Calculated properties

Task: estimate the DFT (r2SCAN) result for Fe2K3O4 (space group Fddd).
Answer: formation energy from the elements -1.58 eV per atom

Q: What does DFT (PBEsol) give for Ru3NbAl2 (space group P4/mmm)?
A: The density is 8.880 g/cm3, the average nearest-neighbour interatomic distance is 2.619 Å, the cell parameter a is 3.060 Å, the cell length c is 8.986 Å and the mean Al-site bond distance (CN = 8) is 2.621 Å.

Q: What does DFT (PBE) give for disilver selenide (Ag2Se) (space group Pn-3m)?
A: The density is 5.25 g/cm3, the formation energy with respect to competing phases is 79 meV atom⁻¹ and the atomization energy per atom is 2.57 eV per atom.
Experiment gives Ag2Se (P212121) a density of 8 g/cm³ and a cohesive energy of 2.91 eV per atom (heats of formation).

Q: What does HSE06+D3 give for CaBi2S4 (space group R-3m)?
A: The magnetization M is 0.00 Bohr magnetons per atom.

Q: What does rev-vdW-DF2 give for a 2D form of MnCdCl4 (space group C2/m) (2 ML)?
A: The cleaving energy is 0.21 J m⁻².

Task: estimate the DFT (PBEsol) result for BAl2As3 (space group Imm2).
Answer: calculated band-gap energy 0.61 eV

Q: What does r2SCAN+rVV10, from the optical spectrum give for AgTeSe (space group P-3m1)?
A: The plasma frequency of the Drude term is 5.10 eV.

Task: estimate the optB86b-vdW result for body-centered cubic columbium (biaxial ε∥ = -1.5%, (001) plane).
Answer: DOS near EF (about ±0.2 eV) 1.477 states/eV per atom, average electron speed at the Fermi level 5.685 10⁵ m/s, direction-averaged Drude plasma frequency 9.500 eV, in-plane Drude plasma frequency 9.581 eV, intraband plasma frequency ωp (E ∥ c) 9.336 eV and ρ × λ (directional average) 3.781 10⁻¹⁶ Ω m²
Experimentally, unstrained Nb (Im-3m) has a plasma energy of 7.91 eV (from infrared Drude fit, optical), a plasma energy of 7.21 eV (from infrared Drude fit, optical) and a product of resistivity and mean free path of 3.72 10⁻¹⁶ Ω m² (the material constant of Mayadas et al.).